crystal, space group, system, method, remark, result, experimental value
YRh3C, Pm-3m, -, PET-OMAD-S (machine-learned potential), -, modulus of rigidity (Hill average) 79.84 GPa; Young's modulus E in the Hill approximation 212.0 GPa; second-order elastic constant C11 324.1 GPa; second-order elastic constant C12 145.7 GPa; second-order elastic constant C44 74.14 GPa; VRH Poisson's ratio 0.328, -
LiF, Fm-3m, -, DFT-PBEsol, -, modulus of rigidity (Hill average) 52.39 GPa; Young's modulus E in the Hill approximation 126.8 GPa; second-order elastic constant C11 127.2 GPa; second-order elastic constant C12 45.67 GPa; second-order elastic constant C44 61.99 GPa; VRH Poisson's ratio 0.210, "shear modulus = 51.5 GPa (isotropic-solid value), Young's modulus = 116 GPa (cubic, polycrystal, 293 K, isotropic average from single-crystal data), C11 = 113.97 GPa (NaCl type, single crystal, 298 K, adiabatic), C12 = 42.6 GPa (single crystal, 293 K, ultrasonic), C44 = 63.5 GPa (NaCl structure, single crystal, 298 K, adiabatic, ultrasonic), Poisson's ratio = 0.214"
RhAgCu, P3m1, -, PET-OMat-S (machine-learned potential), -, modulus of rigidity (Hill average) 53.95 GPa; Young's modulus E in the Hill approximation 144.2 GPa; second-order elastic constant C11 249.4 GPa; second-order elastic constant C12 112.8 GPa; second-order elastic constant C13 91.40 GPa; second-order elastic constant C33 235.8 GPa, -
rutile GeO2, -, (100)-plane biaxial strain: +3%, DFT-PBEsol, -, modulus of rigidity (Hill average) 125.6 GPa; Young's modulus E in the Hill approximation 311.5 GPa; strain energy per atom 20.08 meV per atom; ⟨σ_∥⟩ (tension positive) 11.33 GPa; VRH Poisson's ratio 0.241, "unstrained GeO2 (tetragonal, P42/mnm): shear modulus = 150 GPa (isotropic average), Young's modulus = 378 GPa (isotropic average), Poisson's ratio = 0.26 (isotropic average)"
V2TaNbC4, P4/mmm, -, MACE-MPA-0 (machine-learned potential), -, modulus of rigidity (Hill average) 182.9 GPa; Young's modulus E in the Hill approximation 460.1 GPa; second-order elastic constant C11 551.5 GPa; second-order elastic constant C12 262.4 GPa; second-order elastic constant C13 139.1 GPa; second-order elastic constant C33 668.4 GPa, -
GaB2As2Sb, I-4m2, -, DFT (LDA), -, modulus of rigidity (Hill average) 75.48 GPa; Young's modulus E in the Hill approximation 182.7 GPa; second-order elastic constant C11 215.9 GPa; second-order elastic constant C12 27.93 GPa; second-order elastic constant C13 66.23 GPa; second-order elastic constant C33 195.1 GPa, -
LiSbTe2, R-3m, -, DFT-PBEsol, -, modulus of rigidity (Hill average) 21.87 GPa; Young's modulus E in the Hill approximation 54.39 GPa; second-order elastic constant C11 71.89 GPa; second-order elastic constant C12 19.83 GPa; second-order elastic constant C13 22.06 GPa, -
AlTaCN, P3m1, -, PET-MAD-S 1.6 (machine-learned potential), -, modulus of rigidity (Hill average) 89.87 GPa; Young's modulus E in the Hill approximation 234.9 GPa; second-order elastic constant C11 330.7 GPa; second-order elastic constant C12 97.17 GPa; second-order elastic constant C13 153.3 GPa; second-order elastic constant C33 374.1 GPa, -
Cs4ZrGeCl12, R-3m, -, DFT-PBEsol, -, modulus of rigidity (Hill average) 5.96 GPa; Young's modulus E in the Hill approximation 15.17 GPa; second-order elastic constant C11 19.88 GPa; second-order elastic constant C12 7.26 GPa; second-order elastic constant C13 6.41 GPa, -
WRuRhAl, P4mm, -, PET-OMat-S (machine-learned potential), -, modulus of rigidity (Hill average) 120.5 GPa; Young's modulus E in the Hill approximation 309.3 GPa; second-order elastic constant C11 407.1 GPa; second-order elastic constant C12 126.0 GPa; second-order elastic constant C13 187.3 GPa; second-order elastic constant C33 324.2 GPa, -
PtPdSi, I-4m2, -, SevenNet-l3i5 (machine-learned potential), doubtful, modulus of rigidity (Hill average) 36.58 GPa; Young's modulus E in the Hill approximation 103.6 GPa; second-order elastic constant C11 265.5 GPa; second-order elastic constant C12 175.8 GPa; second-order elastic constant C44 31.90 GPa; VRH Poisson's ratio 0.416, -
SrPd2P2, I4/mmm, -, PET-OMAD-S (machine-learned potential), -, modulus of rigidity (Hill average) 53.46 GPa; Young's modulus E in the Hill approximation 138.5 GPa; second-order elastic constant C11 174.2 GPa; second-order elastic constant C12 67.88 GPa; second-order elastic constant C13 86.56 GPa; second-order elastic constant C33 191.0 GPa, -
CdTe, -, -, DFT-PBEsol, -, modulus of rigidity (Hill average) 14.10 GPa; Young's modulus E in the Hill approximation 38.00 GPa; second-order elastic constant C11 53.06 GPa; second-order elastic constant C12 35.91 GPa; second-order elastic constant C44 19.67 GPa; VRH Poisson's ratio 0.348, "shear modulus = 14 GPa (polycrystal, 298 K), Young's modulus = 37.3 GPa, C11 = 53.6 GPa (300 K), C12 = 37.4 GPa (single crystal, 300 K), C44 = 19.5 GPa, Poisson's ratio = 0.4"
Fe2Co2PtNi, P4mm, -, MACE-MPA-0 (machine-learned potential), -, modulus of rigidity (Hill average) 70.16 GPa; Young's modulus E in the Hill approximation 188.3 GPa; second-order elastic constant C11 232.6 GPa; second-order elastic constant C12 165.2 GPa; second-order elastic constant C13 189.9 GPa; second-order elastic constant C33 249.8 GPa, -
beta-HgS, F-43m, -, DFT-PBEsol, -, modulus of rigidity (Hill average) 15.55 GPa; Young's modulus E in the Hill approximation 42.95 GPa; second-order elastic constant C11 70.85 GPa; second-order elastic constant C12 54.79 GPa; second-order elastic constant C44 24.16 GPa; VRH Poisson's ratio 0.381, "C11 = 81.3 GPa (cubic), C12 = 62.2 GPa (cubic), C44 = 26.4 GPa (cubic)"
LiGa, Fd-3m, -, DFT-PBEsol, -, "modulus of rigidity (Hill average) 31.77 GPa; Young's modulus E in the Hill approximation 78.05 GPa; second-order elastic constant C11 69.08 GPa; second-order elastic constant C12 37.28 GPa; second-order elastic constant C44 50.35 GPa; product of resistivity and electron mean free path, averaged over directions 40.67 10⁻¹⁶ Ω m²", -